First-principles data

SCAN gives cubic GaAs ([001] axis strained uniaxially by +3%) a computed smallest direct gap of 0.562 eV. Experimentally, unstrained GaAs (zincblende, F-43m) has a band gap of 1.4 eV.

DFT (r2SCAN) predicts that SrMg(SO₄)₂ [R3̄, rhombohedral] has a shear modulus of 41.4 GPa, a Young's modulus of 102 GPa, a Poisson ratio of 0.23, a density of 3.58 g/cm³, a hydrostatic bulk modulus of 62.3 GPa and a universal anisotropy index of 0.45.

hybrid DFT (HSE06) predicts that N on O's site in Hf2ON2 [I4/mmm] has a transition level above valence band (0/-1) of 0.98 eV and a transition level below conduction band (0/-1) of 2.04 eV.

DFT (r2SCAN) gives NdEuCuS3 [Pnma] a nearest neighbours (Cu–S) of 2.31 Å, a nearest neighbours (Nd–S) of 2.86 Å and a nearest neighbours (Eu–S) of 2.97 Å.

DFT (LDA) predicts that C₆H₇N₃OS [P2₁/c, monoclinic] (at 3 gigapascals) has a volume of 8 Å³ per atom. Experiment gives C6H7N3OS (P21/c) at ambient pressure a volume of 10.95 Å³/atom (293 K, diffraction).

r²SCAN+rVV10 gives tetragonal MgAs₄(100) covered by hexagonal Hf₅Si₃(101̄0) a shortest distance across of 2.34 Å and an interface dipole of -0.71 eV.

DFT (PBEsol) predicts that YZr2NbO8 [I-4] (remark: doubtful) has a hole mass (harmonic mean over directions) of 1.834 m_e.

hybrid DFT (HSE06) predicts that TlVO₃ (thallium vanadium oxide) [Pbcm, orthorhombic] has a computed least direct gap of 4.08 eV and a computed band gap with spin-orbit coupling of 3.99 eV.

hybrid DFT (HSE06) gives Ca₄LuO(BO₃)₃ [Cm, monoclinic] a computed least direct gap of 6.25 eV.

r²SCAN+U and HSE06 gives Ca2Cr2O5 [Ima2] (remark: signs depend on the cell's orientation) a piezoelectric strain coefficient (d15) of -5.5 pC/N, a piezoelectric strain coefficient (d24) of -0.6 pC/N, a piezoelectric strain coefficient (d31) of -2.6 pC/N, a piezoelectric strain coefficient (d32) of -0.8 pC/N and a piezoelectric strain coefficient (d33) of 2.3 pC/N.

DFT (r2SCAN) predicts that Gd₃BiMnTi₃O₁₄ [R3̄m, rhombohedral] has a volume of 12 Å³ per atom.

r²SCAN with HSE06 band edges gives interstitial oxygen (Oᵢ) in forsterite (Mg₂SiO₄) (remark: further charges may be stable) a unpaired electrons (charge +1) of 1, a unpaired electrons (charge 0) of 0.00 and a unpaired electrons (charge -2) of 0.00.

DFT (r2SCAN) predicts that VSbO₄ [I4₁md, tetragonal] has a field gradient Vzz (V) of -7.34 ×10²¹ V/m², a field gradient's asymmetry (V) of 0.82, a quadrupole coupling size (V) of 9.23 MHz, a highest NQR line (V) of 1.84 MHz, a field gradient Vzz (Sb) of -5.09 ×10²¹ V/m² and a field gradient's asymmetry (Sb) of 0.69.

r²SCAN with HSE06 band edges gives interstitial lithium (Liᵢ) in Li₅ReO₆ (lithium rhenium oxide) [C2/m, monoclinic] (under the most favorable growth conditions for the defect) (remark: further charges may be stable) a formation energy with Fermi level in mid gap of -0.65 eV.

r²SCAN+rVV10 gives NbS₂ (niobium sulfide) [R3̄m, rhombohedral] a resistivity times mean free path along worst axis of 64.3 ×10⁻¹⁶ Ω m².

DFT (r2SCAN) predicts that the (0001) face of Ag₆CdF₁₂ (silver cadmium fluoride) [R3̄, rhombohedral] has a surface energy of 0.3 J/m².

DFT (r2SCAN) gives V₂Al₅Ge₅ (vanadium aluminum germanide) [Cmcm, orthorhombic] a states at the Fermi level per eV per atom of its element (V 3d) of 0.69, a states at the Fermi level per eV per atom of its element (Al 3p) of 0.12, a states at the Fermi level per eV per atom of its element (Ge 4s) of 0.037 and a states at the Fermi level per eV per atom of its element (Ge 4p) of 0.19.

r²SCAN+U gives BaMn₂(PO₄)₂ [R3̄, rhombohedral] a mean Bader charge (Ba) of 1.71 e, a mean Bader charge (Mn) of 1.57 e, a mean Bader charge (P) of 3.85 e and a mean Bader charge (O) of -1.57 e.

DFT (r2SCAN) predicts that CuIrO₃ (copper iridium oxide) [P2/m, monoclinic] (remark: the magnetic order is undecided) has a largest atomic moment of 0.50 μB, a magnetisation of 0.02 T, a size of the spin polarisation at Fermi level of 23 % and a lead of parallel spins over the best other order of -15 meV per magnetic atom.

DFT (r2SCAN) gives MgHg₄O₅ (magnesium mercury oxide) [I4/m, tetragonal] (lattice parameters set to MgCd₄O₅ values) a density of states within about 0.2 eV of the Fermi level of 0.229 states/eV per atom.

DFT (r2SCAN) predicts that Sc4NiC2Bi [P-6m2] has a field gradient Vzz (Ni) of 7.96 ×10²¹ V/m², a field gradient's asymmetry (Ni) of 0.00, a quadrupole coupling size (Ni) of 31.2 MHz, a highest NQR line (Ni) of 15.6 MHz, a field gradient Vzz (C) of 0.73 ×10²¹ V/m² and a field gradient's asymmetry (C) of 0.00.

r²SCAN+rVV10 predicts that Ca₄Sb₂Te [I4̄2d, tetragonal] (at a temperature of 600 K) has a lattice thermal conductivity (a) of 0.93 W/(m K), a lattice thermal conductivity (b) of 0.93 W/(m K) and a lattice thermal conductivity (c) of 1.0 W/(m K).

DFT (r2SCAN) gives intermetallic NbRu₂Ir(100) surface [P4/mmm, tetragonal] (top layer NbRu, then RuIr) a work function of 4.8 eV.

DFT (r2SCAN) gives La₆Co₅GeC₅ [Pmmm, orthorhombic] a density of 6.61 g/cm³, an energy above competing phases of 50 meV/atom, a cohesive energy of 5.53 eV/atom and a states at Fermi level of 0.38 per eV per atom.

DFT (r2SCAN) gives TaNbCo4 [P-6m2] a density of states within about 0.4 eV of the Fermi level of 1.179 states/eV per atom, a spin polarisation near the Fermi level of -16.88 %, a largest spin moment on one atom of 1.758 μB and an energy relative to the P63mc order of 0.089 meV/atom.

r²SCAN+rVV10 predicts that C₁₂H₁₄N₄S₂ [P1̄, triclinic] has an electron mass (at 2° from a) of 1.4 m_e and an electron mass (at 3° from the normal to the ab plane) of 12 m_e.

hybrid DFT (HSE06) gives BeCN₂ [Cmc2₁, orthorhombic] a formation energy of -0.5 eV per atom.

r²SCAN+rVV10 predicts that Sc₂Te₃ (scandium telluride) [P3̄1c, trigonal] has a computed least direct gap of 0.60 eV and a computed band gap with spin-orbit coupling of 0.17 eV.

DFT (r2SCAN) gives Ti3Pd4Sb4 [I-42m] an electron Frohlich coupling of 0.213, an electron polaron binding of 6.3 meV, an electron polaron mass of 1.8 m_e, a hole Frohlich coupling of 0.175, a hole polaron binding of 5.1 meV and a hole polaron mass of 0.90 m_e.

Boltzmann transport with scattering in proportion to the density of states (r²SCAN's bands fitted to HSE06's, with spin-orbit coupling) gives CsZnTiOF5 [Imma] a Seebeck coefficient with 10²¹ electrons per cm³ at 600 K, with scattering in proportion to the density of states of -249 μV/K and a Seebeck coefficient with 10²¹ holes per cm³ at 600 K, with scattering in proportion to the density of states of 203 μV/K.

r²SCAN with HSE06 band edges predicts that a vacant nitrogen site (Va(N)) in 4H-AlN (at (0, 0, 0.31) on Wyckoff site 2a, growth optimized to form this defect) has a formation energy with Fermi level at valence band top (charge +3) of -2.94 eV, a formation energy with Fermi level at valence band top (charge +2) of -2.17 eV, a formation energy with Fermi level at valence band top (charge +1) of -1.08 eV, a formation energy with Fermi level at valence band top (charge 0) of 3.06 eV, a formation energy with Fermi level at valence band top (charge -1) of 7.87 eV and a formation energy with Fermi level at valence band top (charge -2) of 13.36 eV.

hybrid DFT (HSE06) gives Ag₅Cr₂F₁₂ (silver chromium fluoride) [C2/m, monoclinic] a sizes of the largest moments within atomic spheres (Cr) of 2.39 μB and a sizes of the largest moments within atomic spheres (Ag) of 0.56 μB.